First-principles data

Within r2SCAN, AlB2-type TiB2 ([1-100] axis strained uniaxially by -1.2%) is found to have a lowest zone-centre optic mode frequency (negative when imaginary) of 517.5 cm^-1, an electron-phonon coupling strength λ of 0.117 and a conduction-electron mean free path at 300 K of 39.08 nm. Within SCAN, monoclinic SnSi5Ge5C in #6 (remark: doubtful: it includes the strain energy of another functional's geometry) is found to have a mixing energy relative to SnSi5Ge6 and SnSi5C6 in the Pm structure of 177.1 meV atom⁻¹. Within r2SCAN, GeSb2Se4 in R-3m (remark: without LO-TO splitting) is found to have a top zone-centre optical mode of 208 cm^-1. orthorhombic Dy2SF4 in #71 was studied in PBE, where its D_calc equals 6.16 g/cc. Within r2SCAN, rhombohedral Cr2Rb3H9 in #160 is found to have a D_calc of 2.73 g/cc, a decomposition energy (negative if stable) of -27 meV atom⁻¹ and a cohesive energy (E_coh) of 2.39 eV per atom. Within r2SCAN, monoclinic ReGdO4Cl2 in #12 (remark: the magnetic order is undecided) is found to have a net magnetization of 0.88 μB per atom. Within TASK, LiCuCN2 in Cmme is found to have a theoretical E_g^dir − E_g (TASK) of 0.32 eV. cubic CaLiF3 in #221 was studied in DD-r²SCANH, where its theoretical energy band gap equals 12.44 eV. Within r²SCAN+rVV10, SrRuH8 in Pmmn is found to have a net magnetization of 0.00 μB per atom. Within time-dependent LDA, monoclinic MgSiS4 in #12 is found to have a main EELS peak energy (TDDFT) of 19.4 eV. trigonal AgI in #164 was studied in r²SCAN+rVV10, where its D_calc equals 6.11 g/cc and its cohesive energy (E_coh) equals 2.58 eV per atom. When AgI (phase not stated) is measured, the density is 5.71 g/cm³ (298 K) and the cohesive energy is 109 kcal/mol (four-coordinate structure). Within PET-OMAD-S (machine-learned potential), rhombohedral AlBN2 in #160 (-3% (11-20) biaxial strain) is found to have a strain energy of 26.77 meV atom⁻¹ and an average in-plane normal stress (+ tensile, − compressive) of -17.95 GPa. cubic IrLi2Na in #225 was studied in r²SCAN with spin-orbit coupling, where its E_inv (r2SCAN, negative for inverted bands) equals -1.23 eV. MgMoN2 in P63/mmc was studied in GW (G0W0 from PBE), where its theoretical energy band gap equals 1.28 eV. Within r2SCAN, monoclinic AuSrN in #12 is found to have an incompressibility of 53 GPa. Within r2SCAN, rhombohedral AlTlO2 in #155 is found to have a D_calc of 7.35 g/cc and a decomposition energy (negative if stable) of -17 meV atom⁻¹. rhombohedral Al2Ta3Ti3 in #155 was studied in EAM (force field), where its Hill shear modulus equals 28.69 GPa, its Hill Young's modulus E_H equals 79.87 GPa, its second-order elastic constant C11 equals 155.8 GPa, its second-order elastic constant C12 equals 89.17 GPa, its second-order elastic constant C13 equals 119.3 GPa and its second-order elastic constant C33 equals 146.1 GPa. Within HSEsol, BaAl2Te4 in P4/nbm is found to have an enthalpy of formation of -1.06 eV per atom. Within PBEsol, cubic In2Au in #225 (-1% (001) biaxial strain) (remark: doubtful) is found to have a strain energy of 0.895 meV atom⁻¹. Within HSE06, rhombohedral TiPbO3 in #160 is found to have an atomic volume of 12.5 Å³/atom. In experiments on TiPbO3 (P4mm), the volume is 12.62 Å³/atom (298 K, diffraction). monoclinic CuAgSiS3 in #9 was studied in DD-r²SCANH with spin-orbit coupling, where its DD-r²SCANH E_g(min. direct) − E_g(fundamental) equals 0.00 eV. tetragonal Al4NAs3 in #121 was studied in PBEsol, where its theoretical min. direct gap equals 0.688 eV. Within r²SCAN+rVV10, hexagonal CaTe in #194 is found to have a D_calc of 4.31 g/cc, a decomposition energy (negative if stable) of 42 meV atom⁻¹ and a cohesive energy (E_coh) of 4.24 eV per atom. As measured, CaTe (B1, Fm-3m) has a density of 4.33 g/cm³. As measured, CaTe (Fm-3m) has a cohesive energy of 662 kJ/mol (heats of formation). Within PBE, cubic PtCa2 in #205 is found to have an atomic volume of 29.6 Å³/atom.